DFT results

cubic Ru₆Ta₂C (space group Fm3̄m) by r²SCAN -> bulk modulus B_0 311 GPa
monoclinic BiLuSi₂O₇ (space group C2) by HSE06 -> volume per atom 13.2 Å3/atom
hexagonal Mn₅Si₃ by r²SCAN -> maximum magnetic moment on an individual atom 3.26 Bohr magnetons, magnetisation μ_0M 1.62 T, absolute DOS spin polarization at E_F 8 %, energy gain of the FM state over the most stable alternative spin configuration 89 meV per magnetic atom; vs observed: ordered moment = 2.3 μB (for Mn, the largest of the sites' moments)
Zr2RhAu3 (space group P4mm) by r²SCAN -> real relative permittivity (n² − k²) at 633 nm 15, imaginary part of the relative permittivity at 633 nm 19
MoAuAl2 (space group P4/mmm) by r²SCAN -> interband imaginary permittivity ε″ at 3 eV 11, interband imaginary permittivity ε″ at 5 eV 12
trigonal AuNi₈Zr₃ (space group P3m1) by r²SCAN -> ρλ product along the least favorable axis 25.0 ×10⁻¹⁶ Ω m², current spin polarization 17 %
monoclinic UMgCl₆ (space group C2/m) by HSE06 -> calculated band gap 3.16 eV
triclinic C₈H₈Br₂N₂OSTe (space group P1̄) by r2SCAN+rVV10 shifted to the HSE06 gap -> calculated absorption onset relative to the band gap 0.22 eV, direct-transition absorption onset at α = 10 × 10⁴ cm⁻¹ 2.39 eV, direct optical absorption coefficient α at λ = 589 nm 0.00 per μm, limiting efficiency of a 0.5-micrometre-thick solar cell based on the direct absorption spectrum 13.3 %